Calculations on AuSb₂ (gold diantimonide) (No. 164) with r2SCAN+rVV10 yield an unscreened plasma energy of the conduction electrons of 8.83 eV, an unscreened plasma energy (minimum over polarisation directions) of 8.57 eV, a lowest plasmon frequency of 15.92 eV, a LSPR quality factor −ε′/ε″ (λ = 633 nm) of 1.9, a total solar absorptance of an opaque surface of 14 % and a light transmittance τv of a 10 nm layer of 14 %.
With HSE, we obtain for the (010) facet of Cd₂MgSTe₂ (No. 44) (6.6 Å thin film) a calculated smallest valence-to-conduction band gap at the same k-point of 2.548 eV.
With r²SCAN, we obtain for AlAg₂Sc₂ (No. 65) a CIE L* of 80, a CIE 1976 a* coordinate of 0.00, a b* of 7 and a CIE 1976 a,b chroma of 7.
Calculations on SnGe (P63mc) (+0.5% uniaxial strain along [0001]) with PBEsol+SOC yield a DOS within ~0.2 eV of EF of 0.046 states/eV per atom.
Calculations on MnTaSe₅ (No. 11) with LDA (remark: not the ground state) yield a net spin moment of 0.5 μ_B/atom.
Calculations on amorphous SiMgON (35 at.% Si, 7.2 at.% Mg, 19.1 at.% O and 38.7 at.% N) with r2SCAN+rVV10 (remark: a learned potential made the glass; this method failed its lab check; its conductivities tend to be low) yield an Allen–Feldman (AF) thermal conductivity at T = 300 K of 1.23 W/(m K) and a coefficient of thermal diffusivity at 300 K of 0.589 mm²/s.
With r²SCAN, we obtain for Sc6Co2Ni (Immm) an E_form of -0.2 eV atom⁻¹.
With GGA-PBEsol, we obtain for Mn₄PdCo₃ (No. 229) (same cell size and shape as Co₃NiMn₄) a net spin moment of 2.1 μ_B/atom.
Calculations on RuBi4I2 (I4/m) with r2SCAN and r2SCAN+rVV10 yield a low-frequency dielectric constant of 19.
Calculations on PdPt₇Ge₂Bi₂ (No. 139) with r²SCAN yield a mean atoms-in-molecules (AIM) basin volume for Pd of 13.9 Å^3, a mean atoms-in-molecules (AIM) basin volume for Pt of 20.1 Å^3, a mean atoms-in-molecules (AIM) basin volume for Ge of 16.4 Å^3 and a mean atoms-in-molecules (AIM) basin volume for Bi of 23.8 Å^3.
With r²SCAN, we obtain for V₇Ta₃Si₆ (No. 189) a net spin moment of 0.2 μ_B/atom.
With r²SCAN, we obtain for Ti₄ON₃ (No. 221) (at a temperature of 600 K) (remark: metallic, and in good metals electrons carry most of the heat; by r2SCAN, their part is 26 W/(m K) at 300 K; the lattice part leaves out scattering by electrons, so may be too high) a lattice contribution to the thermal conductivity of 22 W/(m K), a lattice thermal conductivity κ_pure of isotopically pure material of 23 W/(m K), a lattice thermal conductivity of a polycrystal with 100 nm grains of 12 W/(m K), a lattice component of thermal diffusivity of 5.4 mm²/s, a constant-volume volumetric heat capacity ρc_v of 4.04 MJ/(m³ K) and an anharmonic phonon line width in % of frequency (heat-capacity-weighted average) of 2.5.
Calculations on Y on Th's site in TlCuThSe3 (Cmcm) (in the growth that favours it most) with r2SCAN+rVV10 with HSE06 band edges yield an E_f(q = 0, EF = E_VBM) of 0.70 eV and an E_f(q = -1, EF = E_VBM) of 0.73 eV.
Calculations on Na2MgSiO4 (Pc) (at 300 K) with r²SCAN yield an ω at 50% κph accumulation of 65 cm⁻¹ and an ω at 90% κph accumulation of 168 cm⁻¹.
With r²SCAN, we obtain for amorphous NbNiTiZr (atomic ratio Nb:Ni:Ti:Zr = 25:25:25:25) (remark: a learned potential made the glass) a ρ (Kubo-Greenwood, 300 K) of 147 micro-ohm cm.
Calculations on Ti₃LiNaO₇ (No. 69) with r²SCAN yield a principal component of the electric field gradient at the sodium site of -0.66 ×10²¹ V/m², an asymmetry parameter η of the Na EFG tensor of 0.17, a magnitude of the Na quadrupole coupling constant of 1.65 MHz, a frequency of the uppermost Na NQR line of 0.830 MHz, a principal component of the electric field gradient at the lithium site of -0.086 ×10²¹ V/m² and an asymmetry parameter η of the Li EFG tensor of 0.76.
With r²SCAN, we obtain for CrRh4CuGa2 (P4/mmm) a calculated VBM–CBM gap of 0.0 eV.
With GGA-PBEsol, we obtain for CrLa₂CaO₆ (No. 148) a mean atomic volume of 13 Å3/atom.
Calculations on TiMn₂S₆ (No. 164) with r2SCAN+rVV10 yield an electron band mass of 0.76 m_0.
Calculations on Co₃C₂O₁₀Se₂ (No. 12) with r2SCAN+U yield a lattice vibrational free energy at 50 K of 85 meV/atom, a lattice vibrational free energy at 100 K of 83 meV/atom, a lattice vibrational free energy at 200 K of 74 meV/atom, a lattice vibrational free energy at 298 K of 58 meV/atom, a lattice vibrational free energy at 600 K of -25 meV/atom and a lattice vibrational free energy at 1000 K of -187 meV/atom.
With r²SCAN, we obtain for Ir₂Cu₂Ca₅O₁₂ (No. 1) a pressure coefficient of the band gap dE_g/dP of -13.4 meV/GPa, a calculated dE_g/d ln V of 1.33 eV, a calculated hydrostatic deformation potential of the lowest direct gap (dE/d ln V) of 1.04 eV, a log-log slope of magnetic moment versus volume of 0.19 and a hydrostatic bulk modulus of 99.0 GPa.
With G0W0@r2SCAN, we obtain for CaIrO3-type magnesium metagermanate (start: r²SCAN) a min. Eg^dir (G0W0, r2SCAN start) of 5.60 eV and a ΔEg (direct minus fundamental, G0W0 from r²SCAN) of 0.03 eV. Experimentally, MgGeO3 (Pbca) has an optical gap of 5.68 eV (polycrystal, 295 K, diffuse reflectance).
With GGA-PBEsol, we obtain for Sn₂YMg (No. 123) (+1.5% shear, axes [001] and [110]) a lowest zone-center optical phonon frequency (negative if imaginary) of 85.67 cm⁻¹.
With r²SCAN, we obtain for the (10-11) facet of Be₂Y (No. 191) a ΔE_ads of undissociated CH₄ at the r²SCAN level of -0.17 eV.
Calculations on PtCo₂ (No. 63) with r²SCAN yield a principal component of the electric field gradient at the cobalt site of -1.14 ×10²¹ V/m², an asymmetry parameter η of the Co EFG tensor of 0.65, a magnitude of the Co quadrupole coupling constant of 11.6 MHz and a frequency of the uppermost Co NQR line of 2.37 MHz.
With LDA, we obtain for the (010) surface of La5FeAg2 (Pbam) (12.2 Å film) a DOS within ~0.2 eV of EF of 0.990 states/eV per atom.
Calculations on BaErAgTe3 (Cmcm) with HSE (remark: 4f levels left out) yield a calculated VBM–CBM gap of 1.3 eV.
With r²SCAN, we obtain for YAuRu2O6 (P21/c) a mean atomic volume of 12 Å3/atom.
Calculations on RhNiYGe₂ (No. 119) with HSE yield a max. abs. magnetic moment per Ni atom (within atomic spheres) of 0.70 μB and a max. abs. magnetic moment per Rh atom (within atomic spheres) of 0.24 μB.
Calculations on Be₂ZnS₃ (No. 9) with r2SCAN+rVV10 yield a net spin moment of 0.0 μ_B/atom.
Calculations on InMg₉Si₂ (No. 123) with SG4 yield an E_form of 0.0 eV atom⁻¹.
With PET-OMAD-S (machine-learned potential), we obtain for Ga₂In₂AsSb₃ (No. 115) (same cell size and shape as In₂Al₂AsSb₃) a lowest zone-center optical phonon frequency (negative if imaginary) of 42.62 cm⁻¹.